r2SCAN with hybrid band edges run on amorphous Al0.8Mg0.2O1.4 on GaN (remark: a learned potential made the glass; this method failed a lab check: barrier for electrons) finished: conduction band offset (CBO, the insulator relative to the semiconductor) = 2.44 eV
r2SCAN+rVV10 run on Li2PbThTe4 (space group P2/m) finished: energy above hull (E_hull) = 24 meV atom⁻¹, E_coh = 3.91 eV atom⁻¹, mass density = 6.55 g/cm³, E_form (SOC) = -1.047 eV atom⁻¹
r2SCAN+rVV10 run on C18H8Cl2F3N5O2 (space group P-1) finished: closest C–Cl contact distance = 1.72 Å
r2SCAN+rVV10 run on C12H8Cl2FeO4S8 (space group P-1) finished: average Fe Bader charge = 1.78 e, average H Bader charge = 0.09 e, average C Bader charge = 0.10 e, average O Bader charge = -1.23 e, average S Bader charge = 0.31 e, average Cl Bader charge = -0.62 e
DFT-PBEsol run on VMnFeGa (space group P-43m) finished: net spin moment = 0.23 μ_B/atom [observed: VMnFeGa (alloy, disordered L2_1-type Heusler, Fe/Mn mixed 50:50, Fm-3m): saturation moment per atom = 0.23 μB (5 K, isothermal magnetization)]
DFT-r2SCAN run on TaNiPd2 (space group Pmmn) finished: computed band-gap energy = 0.00 eV
DFT-r2SCAN run on Fe2RuZnN (space group P4/mmm) finished: reflectance at 450 nm = 51 %, reflectance at 550 nm = 51 %, reflectance at 633 nm = 55 %, reflectance at 650 nm = 56 %
DD-r2SCANH run on LiHfRhGe (space group F-43m) finished: computed band-gap energy = 2.09 eV
r2SCAN+U run on Sr9YV6O26 (space group Pm) finished: mass density = 4.18 g/cm³, decomposition energy (negative if stable) = 27 meV atom⁻¹
DFT-r2SCAN run on ScPd2Cu2 (space group C2/m) finished: Cu–Cu nearest-neighbor distance = 2.55 Å, closest Pd–Cu contact distance = 2.68 Å, closest Sc–Pd contact distance = 2.70 Å
r2SCAN with spin–orbit coupling run on AgAuAl2O4 (space group P-6m2), hole carriers (remark: The undoped crystal's own electrons and holes change the coefficient by 10 μV/K or more up to 10¹⁸ per cm³ at 600 K and up to 10¹⁹ at 900 K, and the second set's often at heavier doping and lower temperature too. Those values hang on the gap, and on giving electrons and holes the same relaxation time. r2SCAN usually makes a gap too narrow. HSE06 gives these bands a gap of 1.36 eV) finished: thermopower S with 1e+18 carriers/cm³ at 300 K = 628 uV/K, thermopower S with 1e+19 carriers/cm³ at 300 K = 430 uV/K, thermopower S with 1e+20 carriers/cm³ at 300 K = 237 uV/K, thermopower S with 1e+21 carriers/cm³ at 300 K = 76 uV/K
DFT-HSE06 run on VO(PO4) (space group P4/n) finished: computed band-gap energy = 3.65 eV
r2SCAN+U run on FrEuMo2O8 (space group P-3m1) finished: average QTAIM atomic volume of Fr = 41.4 Å³, average QTAIM atomic volume of Eu = 15.7 Å³, average QTAIM atomic volume of Mo = 11.6 Å³, average QTAIM atomic volume of O = 20.1 Å³
DFT-r2SCAN run on MgCd2Zn2S5 (space group R3m) finished: E_f = -1.04 eV atom⁻¹
r2SCAN+rVV10 run on BaSrSb (space group P4/nmm) (remark: metallic, and in good metals electrons carry most of the heat) finished: B/G ratio = 1.49, longitudinal elastic wave velocity (v_l) = 3.37 km s⁻¹, transverse wave speed c_T = 2.01 km s⁻¹, Debye velocity = 2.22 km s⁻¹, θ_D = 193 K, κ_ph,min = 0.35 W/(m K)
DFT-r2SCAN run on NbMoSi4 (space group P4/mmm) finished: intrinsic resistivity at 300 K = 18.2 μΩ cm
r2SCAN+rVV10 run on CrNb3Te6 (space group P6322) finished: magnetic moment at the Cr site = 3.34 μ_B
DFT-r2SCAN run on LiMgPdSn-type TiFeCoAl finished: shear modulus = 149 GPa, Young's modulus E = 361 GPa, negative ratio of transverse to axial strain = 0.21, mass density = 6.59 g/cm³, bulk modulus of elasticity = 207 GPa, universal elastic anisotropy (A_U) = 0.00
DFT-PBEsol run on NbNi2, thin film exposing the (001) face, ≈11-Å-thick layer with the outermost Nb substituted by Ti, indices in the ordered crystal's lattice basis finished: mean nearest-neighbor separation = 2.461 Å, height difference Δz between the highest and lowest atoms = 8.758 Å, minimum distance d_min from a substitution site to any atom in the rest of the slab = 2.512 Å
r2SCAN+rVV10 run on KAcSiS4 (space group P2_1/m) finished: hole eff. mass (b direction) = 0.30 m0
DFT-r2SCAN run on La2PdN2 (space group I4/mmm) finished: lanthanum electric field gradient (V_zz) = 12.6 ×10²¹ V/m², EFG asymmetry parameter η at the La site = 0.00, magnitude of e²qQ/h at the La site = 62.5 MHz, highest zero-field quadrupole resonance frequency of the La nuclei = 13.4 MHz, nitrogen electric field gradient (V_zz) = 2.83 ×10²¹ V/m², EFG asymmetry parameter η at the N site = 0.00
r2SCAN-L run on SnS (space group P4/nmm), (100) surface, 10.4 Å film finished: computed band-gap energy = 1.16 eV [observed: bulk SnS (orthorhombic, Pnma): band gap = 1.08 eV (single crystal, 300 K, indirect, optical absorption)]
DFT-r2SCAN run on BaSr3F8 (space group Pm-3m) finished: clamped-ion dielectric permittivity ε(∞) = 2.19, lattice contribution to the permittivity ε_latt = 4.83, refractive index n = 1.48, birefringence = 0.000, sub-bandgap reflectance = 0.038, electronic polarizability = 13.9 Å³ per formula unit
DFT-r2SCAN run on (010) y-Y2Si2O7 surface, terminated by a half layer of Y over 2 O finished: avg. surface energy γ_s = 1.52 J m⁻², occupied surface-state energy referenced to the valence band top = 0.38 eV, depth of empty surface states below the conduction band minimum = 1.41 eV, average of the principal surface stresses (mean of both faces, tension positive) = -0.2 N/m
DFT-r2SCAN run on CsHgBeF6 (space group C2) finished: energy above hull (E_hull) = 39 meV atom⁻¹, E_coh = 3.55 eV atom⁻¹, mass density = 4.76 g/cm³, E_form (SOC) = -2.423 eV atom⁻¹
DFT (LDA) run on AgAu7CuSn2 (space group Cm), -2.25% strain applied along the [100] axis finished: density of states within about 0.4 eV of the Fermi energy = 0.312 states/eV per atom
HISS run on CrSiTe3 (space group R-3) finished: maximum local spin moment = 3.522 μ_B [observed: ordered moment = 2.86 μB (layered rhombohedral, single crystal, for Cr, 2 K, dc magnetization)]
DFT-r2SCAN run on Sc2Zr8O19 (space group P-4m2) (remark: signs depend on the cell's orientation) finished: piezoelectric stress constant (e15) = -0.82 C/m², piezoelectric stress constant (e31) = 0.03 C/m²
r2SCAN+rVV10 run on Ga2S3 (space group Cmc2_1), temperature: 600 K finished: κ_L along c = 2.2 W/(m K)
DFT-r2SCAN run on Rb2PdCd2Cl8 (space group C2/m) finished: E_f = -1.49 eV atom⁻¹
r2SCAN+U run on FePt2SbO8 (space group Imm2) finished: shear modulus = 92 GPa, Young's modulus E = 245 GPa
DFT-r2SCAN run on Sr2Ca5Ag2 (space group Cmce) finished: saturation magnetisation μ_0M_s = 0.021 T, Fermi-level spin polarization = 14 %